Computed values

MgCu<sub>2</sub>Al (Fm-3m) was studied in DFT-r2SCAN, where its atomic volume equals 13.8 A^3/atom. tetragonal TlInSe2 (I4/mcm) was studied in DFT-r2SCAN, where its atomic volume equals 28.9 A^3/atom. Experimentally, it has a volume of 27.77 Å³/atom (diffraction). KLaPdO<sub>3</sub> (C2/m) was studied in DFT-r2SCAN, where its atomic volume equals 16.0 A^3/atom. In experiments on it, the volume is 15.97 Å³/atom (294 K, diffraction). La2CF (I41/amd) was studied in DFT-r2SCAN, where its atomic volume equals 19.6 A^3/atom. Within DFT-r2SCAN, LiMnPO4 (Pna21) is found to have an atomic volume of 12.6 A^3/atom. Measurements on LiMnPO4 (Pnma) find a volume of 10.81 Å³/atom (diffraction). Within DFT-PBEsol, wurtzite BN (+1% isotropic strain within the (10-10) plane) is found to have an atomic volume of 6.0 A^3/atom. As measured, unstrained BN (F-43m) has a volume of 5.91 Å³/atom (diffraction). tetragonal BaO<sub>2</sub> (I4/mmm) was studied in SevenNet-0 (machine-learned potential), where its atomic volume equals 17.4 A^3/atom. As measured, it has a volume of 16.52 Å³/atom (diffraction). Within DFT-r2SCAN, Ba<sub>5</sub>Zr<sub>5</sub>Ge<sub>2</sub>S<sub>19</sub> (P2<sub>1</sub>) is found to have an atomic volume of 24.7 A^3/atom. Within DFT-PBEsol, NbBC (Cmcm) is found to have an atomic volume of 9.3 A^3/atom. Within Stillinger-Weber (force field), Zn4SeS3 (P-43m) is found to have an atomic volume of 20.8 A^3/atom. LiFePO4 (Cmcm) was studied in r2SCAN+U, where its atomic volume equals 10.1 A^3/atom. When LiFePO4 (Pnma) is measured, the volume is 10.41 Å³/atom (diffraction). ScBeC (P63/mmc) was studied in DFT-PBE, where its atomic volume equals 10.2 A^3/atom. Within DFT-r2SCAN, TiMoN<sub>2</sub> (Imm2) (-2.4% isotropic strain within the (001) plane) is found to have an atomic volume of 9.5 A^3/atom. Ba<sub>3</sub>ZnON<sub>2</sub> (P4/mmm) was studied in DFT-HSE06, where its atomic volume equals 22.1 A^3/atom. Within HSE06+D3, HgICl (I212121) is found to have an atomic volume of 34.2 A^3/atom. Within DFT-PBEsol, L12 LuAl<sub>3</sub> is found to have an atomic volume of 17.8 A^3/atom. Within DFT-r2SCAN, Zr<sub>2</sub>HfN<sub>3</sub> (P-3m1) is found to have an atomic volume of 11.9 A^3/atom. YScN<sub>2</sub> (P3m1) was studied in DFT-PBEsol, where its atomic volume equals 15.1 A^3/atom. Within DFT-r2SCAN, LuCuSe2 (P2/m) is found to have an atomic volume of 22.2 A^3/atom. Within MS2, BeAlNi<sub>2</sub> (Fm-3m) is found to have an atomic volume of 10.3 A^3/atom. antifluorite Li2S (Fm-3m) was studied in SevenNet-0 (machine-learned potential), where its atomic volume equals 15.6 A^3/atom. Experiment gives it a volume of 15.62 Å³/atom (diffraction). Within DFT-r2SCAN, cubic CsSnBr3 (Pm-3m) is found to have an atomic volume of 39.6 A^3/atom. B1 BaS (under an applied pressure of 4 GPa) was studied in DFT-PBE, where its atomic volume equals 30.6 A^3/atom. In the lab, BaS (Fm-3m) at ambient pressure shows a volume of 32.58 Å³/atom (diffraction). Within r2SCAN+rVV10, LiScSe2 (Cmme) is found to have an atomic volume of 20.2 A^3/atom.